DFT results

Zr2VSi (space group P42/n); DFT (r2SCAN); volume: 19.0 Å³ per atom
Cu2TeCl6 (space group R-3); HSE06+D3; volume: 25.4 Å³ per atom
MgAg6Ga4 (space group P-6m2); DFT (r2SCAN); volume: 17.6 Å³ per atom
Ba3Y (space group Fm-3m); DFT (r2SCAN); volume: 52.6 Å³ per atom
V3Cr3Ge2 (space group R32); DFT (r2SCAN); volume: 12.6 Å³ per atom
Ga2Al3As5 (space group Cm); optPBE-vdW; volume: 23.9 Å³ per atom
HfWS2Te2 (space group P3m1); BEEF-vdW; volume: 25.1 Å³ per atom
Pb2ZnSSe2 (space group P-3m1); hybrid DFT (HSE06); volume: 24.7 Å³ per atom
ε-Cu3Sn (space group Pmmn); DFT (r2SCAN); volume: 14.0 Å³ per atom; vs experiment: volume 14.05 Å³/atom (diffraction)
GdClF2 (space group Cmcm); DFT (r2SCAN); volume: 16.4 Å³ per atom
C9H16N2O7S (space group P21); r2SCAN+rVV10; volume: 9.4 Å³ per atom
Mg2CrSO8 (space group Amm2); DFT (PBEsol); volume: 11.6 Å³ per atom
Gd3U2O10 (space group Cm); r2SCAN+U; volume: 13.0 Å³ per atom
MgIr2In (space group Fm-3m); vdW-DF; volume: 16.8 Å³ per atom
Zr5Fe (space group C2/m); DFT (r2SCAN); volume: 21.1 Å³ per atom
Cu12GaGe3 (space group P4/mmm); DFT (r2SCAN); volume: 12.3 Å³ per atom
Mo4InB2P (space group P-6m2); MACE-MPA-0 (machine-learned potential); volume: 13.9 Å³ per atom
Ru3AuAl4 (space group Pmmm); r2SCAN+SOC; volume: 13.7 Å³ per atom
VCrGe2 (space group P21); DFT (r2SCAN); volume: 14.6 Å³ per atom
Sr2AuZn3 (space group Imm2); MACE-MPA-0 (machine-learned potential); volume: 25.7 Å³ per atom
Si3GeC4 (space group Amm2), under an applied pressure of 12 GPa; hybrid DFT (HSE06); volume: 10.5 Å³ per atom
C10H10Cl2CdN6O2 (space group P-1), under an applied pressure of 2 GPa; rVV10; volume: 9.9 Å³ per atom
Ti2Pt3 (space group Cmcm), +0.8% uniaxial deformation along [001]; MEAM (force field); volume: 15.6 Å³ per atom
Ca2Au2Zn15 (space group R-3m); DFT (r2SCAN); volume: 16.1 Å³ per atom
HoCo4B4 (space group P42/nmc); DFT (r2SCAN); volume: 9.5 Å³ per atom
GaVO2 (space group C2/m); r2SCAN+U; volume: 11.5 Å³ per atom
Ta3Nb3Ir22 (space group R3); DFT (r2SCAN); volume: 14.8 Å³ per atom
GaSb4P2As3 (space group R3m); DFT (r2SCAN); volume: 33.3 Å³ per atom
Ca2LaNi9 (space group R-3m); DFT (r2SCAN); volume: 14.5 Å³ per atom
Sc4C2SbAs (space group P-6m2); DFT (PBEsol); volume: 16.7 Å³ per atom
HfCu5Al (space group P4/mmm); DFT (r2SCAN); volume: 14.3 Å³ per atom
RbKZnO2 (space group I4mm); DFT (LDA); volume: 20.2 Å³ per atom